DFT results

crystal  space group  case  functional  remark  result  measured
Cu<sub>3</sub>NbS<sub>4</sub>(110) grown on InSb(110)  -  -  r2SCAN+rVV10  -  smallest cross-interface atomic separation 2.46 Å  -
ZrNiP<sub>2</sub>  P4/nmm  -  DFT (r2SCAN)  -  volume 14.5 Å3/atom  -
C<sub>18</sub>H<sub>16</sub>N<sub>2</sub>O<sub>4</sub>  P-1  -  r2SCAN+rVV10  -  formation energy per atom -0.20 eV atom⁻¹  -
SrIr<sub>2</sub>Sb<sub>2</sub>  P2<sub>1</sub>/m  -  DFT (r2SCAN)  -  Sr-site V<sub>zz</sub> -2.39 ×10²¹ V/m²; Sr quadrupolar asymmetry parameter η<sub>Q</sub> 0.98; absolute value of eQV_zz/h at the strontium nucleus 17.6 MHz; maximum strontium nuclear quadrupole resonance (NQR) frequency 2.70 MHz  -
hexagonal diamond Si  P6<sub>3</sub>/mmc  -  DFT (r2SCAN)  -  Si 3p PDOS per atom integrated over occupied states 2.8; centre of gravity of the occupied Si 3p states with respect to the top of the valence band -3.92 eV  -
Li<sub>4</sub>MnSiO<sub>6</sub>  C2  -  r2SCAN+U  -  total magnetic moment per atom 0.00 μ_B/atom  -
In<sub>2</sub>GaAlAs<sub>4</sub>  I-4  -  r2SCAN+rVV10  -  formation energy per atom -0.44 eV atom⁻¹  -
cubic Sc<sub>2</sub>O<sub>3</sub>  -  Al–vacancy defect pair (AlSc–VSc)  hybrid DFT (HSE06)  -  net magnetic moment of the defect with charge 0 1 μ_B; net magnetic moment of the defect with charge -3 0 μ_B  -
Sr3Ta2O8  C2/c  at 600 K  DFT (r2SCAN)  -  median mean free path (MFP) of heat-conducting phonons 24 nm; median heat-carrier speed 2.6 km/s; median heat-carrier lifetime 7.3 ps  -
V4As3  C2/m  -  DFT (r2SCAN)  -  absorptive part of the interband relative permittivity at 0.5 eV 41; absorptive part of the interband relative permittivity at 0.75 eV 33; absorptive part of the interband relative permittivity at 1 eV 27; absorptive part of the interband relative permittivity at 1.25 eV 25; absorptive part of the interband relative permittivity at 1.5 eV 22; absorptive part of the interband relative permittivity at 2 eV 18  -
Ta3W3Li4  Amm2  -  DFT-PBEsol  -  volume 16.3 Å3/atom  -
Cs<sub>2</sub>CeBr<sub>4</sub>Cl<sub>2</sub>  C2/m  -  r2SCAN+rVV10  -  distance to the convex hull 5 meV atom⁻¹; cohesion energy 3.74 eV atom⁻¹; D<sub>calc</sub> 4.20 g cm⁻³  -
Mg<sub>16</sub>TcAs<sub>7</sub>N<sub>24</sub>  Pm  -  r2SCANh  -  calculated band-gap energy (incl. SOC) 1.23 eV; D<sub>calc</sub> 3.85 g cm⁻³; formation energy with respect to competing phases 69 meV atom⁻¹  -
KLiScBr5  C2/c  -  r2SCAN+rVV10  -  electron effective mass in a direction tilted 3 degrees from the c axis 1.2 m0; effective mass of electrons at an angle of 3° to the normal of the (100) plane 8.3 m0; m<sub>e</sub>* along b 32 m0  -
Tl<sub>2</sub>MnSnTe<sub>4</sub>  I-42m  (001)-plane biaxial strain: -1%  MACE-MPA-0 (machine-learned potential)  -  volume 33.8 Å3/atom  unstrained Tl2MnSnTe4 (I-42m): volume = 31.72 Å³/atom (175 K, diffraction)
BaVO3Cl  Pnma  -  DFT (r2SCAN)  -  distance to the convex hull 0.0 meV atom⁻¹; cohesion energy 5.64 eV atom⁻¹; D<sub>calc</sub> 4.41 g cm⁻³  -
ZrTi<sub>3</sub>Sb<sub>2</sub>As<sub>2</sub>  P3m1  -  DFT (r2SCAN)  -  D(E<sub>F</sub>) 0.38 per eV per atom  -
CsAgTeCl6  P312  (11-20) surface, 6.9 Å film  SevenNet-l3i5 (machine-learned potential)  -  surface formation energy 0.06 J/m^2  -
RbMnBr2F  P4/mmm  -  r2SCAN+U+rVV10  -  m<sub>e</sub>* in the ab plane 0.32 m0; effective mass of electrons along the crystallographic c axis 0.60 m0  -
BaHfSeS<sub>2</sub>  P4/mmm  -  r2SCAN+rVV10  -  Ba-site V<sub>zz</sub> 1.28 ×10²¹ V/m²; Ba quadrupolar asymmetry parameter η<sub>Q</sub> 0.00; absolute value of eQV_zz/h at the barium nucleus 7.28 MHz; maximum barium nuclear quadrupole resonance (NQR) frequency 3.64 MHz; Hf-site V<sub>zz</sub> 12.6 ×10²¹ V/m²; Hf quadrupolar asymmetry parameter η<sub>Q</sub> 0.00  -
CeHgBr<sub>6</sub>  P-31m  -  r2SCAN+rVV10  -  calculated minimum vertical band gap in the presence of SOC 1.07 eV  -
RbOsF<sub>6</sub>  R-3  in the unit cell of KOsF<sub>6</sub>  SevenNet-0 (machine-learned potential)  -  lowest Γ-point phonon frequency excluding acoustic modes (imaginary reported as negative) 70.64 1/cm  -
TiCuB  P-3m1  -  DFT-PBEsol  -  lowest Γ-point phonon frequency excluding acoustic modes (imaginary reported as negative) 97.13 1/cm  -
C<sub>16</sub>H<sub>14</sub>N<sub>2</sub>O  P2<sub>1</sub>/m  -  r2SCAN+rVV10  -  m*<sub>DOS</sub> (electrons) 5.6 m0; effective DOS N<sub>c</sub> (T = 300 K) 3.3e+20 cm⁻³; gap to the next-higher conduction band 0.32 eV; hole effective mass 3.9 m0; density-of-states mass m<sub>d</sub>* for holes 6.5 m0; valence band effective density of states N<sub>v</sub> at 300 K 4.2e+20 cm⁻³  -
Ra<sub>2</sub>YbNbO<sub>6</sub>  Fm-3m  -  DFT (r2SCAN)  -  formation energy per atom -3.23 eV atom⁻¹  -
Ac<sub>2</sub>SiI<sub>2</sub>  R-3m  -  r2SCAN+rVV10  -  distance to the convex hull 0.0 meV atom⁻¹; cohesion energy 4.44 eV atom⁻¹; D<sub>calc</sub> 5.94 g cm⁻³; energy of formation including the spin-orbit interaction -1.344 eV atom⁻¹  -
HfSiO<sub>4</sub>  I4<sub>1</sub>/amd  F–Ti defect pair (FO–TiHf)  hybrid DFT (HSE06)  shallow levels aren't counted  max. stable charge state 1 e  -
Hf<sub>2</sub>Pd<sub>2</sub>InBi  I-42d  -  r2SCAN with spin–orbit coupling  The undoped crystal's own electrons and holes change the coefficient by 10 μV/K or more up to 10¹⁹ per cm³ at 600 K and up to 10²⁰ at 900 K, and the second set's often at heavier doping and lower temperature too. Those values, of which some even have their sign reversed, hang on the gap, and on giving electrons and holes the same relaxation time. HSE06 gives these bands a gap of 0.46 eV  intrinsic thermopower at 300 K -115 μV K⁻¹; intrinsic thermopower at 600 K -51 μV K⁻¹; intrinsic thermopower at 900 K -38 μV K⁻¹  -
CaZnBiSb  I4/mmm  -  hybrid DFT (HSE06)  -  volume 27.0 Å3/atom  -
Pb3S6U  P21/c, No. 14  -  r2SCAN+rVV10  -  Pb 6s PDOS per atom integrated over occupied states 1.9; centre of gravity of the occupied Pb 6s states with respect to the top of the valence band -6.93 eV; Pb 6p PDOS per atom integrated over occupied states 1.5; U 6d PDOS per atom integrated over occupied states 2.9; U 5f PDOS per atom integrated over occupied states 2.8; centre of gravity of the occupied U 5f states with respect to the top of the valence band -1.58 eV  -
V<sub>2</sub>O<sub>3</sub>(SeO<sub>4</sub>)<sub>2</sub>  C2/c  vanadium self-interstitial, at the chemical potentials of the host's decomposition phases  r2SCAN with HSE06 band edges  -  defect formation energy at the valence band maximum (q = +3) -2.41 eV; defect formation energy at the valence band maximum (q = +2) -0.33 eV; defect formation energy at the valence band maximum (q = +1) 0.96 eV; defect formation energy at the valence band maximum (q = 0) 3.61 eV; defect formation energy at the valence band maximum (q = -1) 6.94 eV  -
YPt<sub>3</sub>(110) grown on CaB<sub>2</sub>O<sub>4</sub>(001)  -  -  r2SCAN+rVV10  this method failed a lab check: work of separation  work of separation 0.995 J/m^2  -